We ran HSE06+D3 on trigonal Hf2Se6Sn (space group P-3m1) and found that its lowest zone-center optical phonon frequency (negative if imaginary) is 13.90 cm-1.
We ran r2SCAN meta-GGA on hexagonal CGa2Mo2 (space group P63/mmc) and found that its plasma frequency ω_p is 3.57 eV, its Fermi velocity v_F (rms) is 4.50 ×10⁵ m/s, its ρ_0 × λ is 18.2 ×10⁻¹⁶ Ω m², its lowest free-carrier plasma energy is 1.48 eV, its largest principal plasma frequency is 4.25 eV and its product of bulk resistivity and mean free path (ρ_0λ) along the optimal axis is 13.2 ×10⁻¹⁶ Ω m².
We ran r2SCAN+rVV10 on amorphous Sb39Ge22Te39 (remark: a learned potential made the glass) and found that its density is 5.83 g/cm3.
When Y3Cu5 (space group Cmcm) is calculated with r2SCAN meta-GGA, the degree of cancellation of the positive thermal expansivity contribution by negative-γ phonon modes at T = 300 K (r2SCAN meta-GGA) is 0.00 % and the orientationally averaged coefficient of linear thermal expansion α_L at 300 K from fully quasiharmonic r²SCAN calculations is 18.7 ×10⁻⁶ K⁻¹.
We ran r2SCAN+U on sarcopside-type Ni3O8P2 (space group P21/c) (at T = 300 K) and found that its κ_L along a in a single 100 nm grain is 4.4 W/(m·K), its grain-interior phonon thermal conductivity parallel to b at 100 nm grain size is 6.5 W/(m·K) and its lattice thermal conductivity κ_L of an individual 100 nm crystallite along the c axis is 5.0 W/(m·K).
When tetragonal In2N4ScY (space group P4/mmm) is calculated with GGA-PBEsol (remark: without LO-TO splitting), the highest optical phonon frequency at Γ is 499 cm-1.
When orthorhombic Co6Ga6Y (space group Immm) is calculated with r2SCAN meta-GGA, the ΔE_f is -0.3 eV/atom.
We ran r2SCAN meta-GGA on orthorhombic Al9Ni4Sc11 (space group Cmmm) and found that its intensity reflection coefficient at 450 nm is 53 %, its intensity reflection coefficient at 550 nm is 53 %, its intensity reflection coefficient at 633 nm is 55 % and its intensity reflection coefficient at 650 nm is 56 %.
When the (011) orthorhombic Ba3OSi surface (space group Imma) (terminated by half a layer of Ba, with O beneath) is calculated with r2SCAN+rVV10, the electron work function is 2.2 eV.
We ran r2SCAN meta-GGA on tetragonal Pb2Pd (space group I4/mcm) and found that its speed of sound for longitudinal waves is 2.86 km s⁻¹, its shear-wave speed is 1.25 km s⁻¹ and its Debye characteristic temperature is 145 K. In the lab, Pb2Pd (I4/mcm) shows a Debye temperature of 152 K (calorimetric, low-temperature specific heat).
When tin-119 Mössbauer spectra of trigonal Ag2LaScSn2 (space group P3m1) is calculated with r2SCAN meta-GGA, the average isomer shift relative to CaSnO3 or SnO2 is 1.74 mm/s.
When Pd6Ge2Si (space group P-62m) is calculated with r2SCAN meta-GGA, the C11 is 245 GPa, the C12 is 155 GPa, the C13 is 155 GPa, the C33 is 188 GPa and the C44 is 86.8 GPa.
We ran r2SCAN+U on NaBaCr2F9 (space group P21/c) and found that its density-of-states mass of conduction electrons is 14 m_e, its N_C (300 K) is 1.3e+21 cm⁻³, its splitting between the lowest CB and the next like-spin CB is 0.00 eV, its m_h* is 37 m_e, its hole density-of-states effective mass is 17 m_e and its N_v at 300 K is 1.8e+21 cm⁻³.
We ran r2SCAN meta-GGA on CaMgGeO4 (space group Pnma) and found that its calculated energy gap is 4.5 eV.
We ran r2SCAN meta-GGA on the (110) orthorhombic Ag7Cr8Hf8LiS32 surface (space group Fmm2) and found that its surface ionization potential (IP) is 5.6 eV.
We ran r2SCAN meta-GGA on monoclinic Ba8CuNi2 (space group C2/m) and found that its mean Bader effective charge Q_B of Ba is 0.60 e, its mean Bader effective charge Q_B of Ni is -1.60 e and its mean Bader effective charge Q_B of Cu is -1.62 e.
We ran r2SCAN meta-GGA on TiMoAs4 (space group Cm) and found that its C46 is 12.5 GPa.
When hexagonal Au5Eu (space group P6/mmm) is calculated with r2SCAN meta-GGA, the unscreened Drude plasma frequency ħω_p is 5.80 eV, the smallest eigenvalue of the unscreened plasma frequency tensor is 4.59 eV, the plasmonic FOM (−Re ε/Im ε) at 633 nm is 0.45, the solar absorptance of an opaque sample is 33 %, the luminous transmittance T_lum for a 10 nm thin film is 40 % and the hyperbolic window width is 0.00 eV.
When monoclinic S2Sc6Se3Te (space group C2/m) is calculated with r2SCAN meta-GGA, the worst-axis ρ_0λ is 33.2 ×10⁻¹⁶ Ω m².
We ran r2SCAN meta-GGA on tetragonal Li2S4SrTi (space group I-42m) and found that its density-of-states mass of conduction electrons is 3.4 m_e, its N_C (300 K) is 1.6e+20 cm⁻³, its energy difference between the first and second conduction bands is 0.09 eV, its m_h* is 0.98 m_e, its hole density-of-states effective mass is 0.92 m_e and its N_v at 300 K is 2.2e+19 cm⁻³.
When Y2FeIn8 (space group P4/mmm) is calculated with r2SCAN meta-GGA, the magnetization M is 0.0 Bohr magnetons per atom.
When a native O interstitial in monoclinic fergusonite LuNbO4 is calculated with r2SCAN with HSE06 band edges, the 300 K emission peak width (FWHM) for capture of a CBM electron by the -1 charge state is 0.65 eV.
We ran r2SCAN meta-GGA on Cs2NaMn(CN)6 (space group P21/c) and found that its √⟨u_a²⟩ of N at 298 K is 0.217 Å, its rms displacement of N along the b axis at 298 K is 0.210 Å and its u_rms,∥c(N, 298 K) is 0.209 Å.
We ran r2SCAN+U+rVV10 on monoclinic Cl8Fe2Tc (space group C2/m) and found that its c-axis hole mass m_h,c is 6.2 m_e and its hole effective mass along the b axis is 9.6 m_e.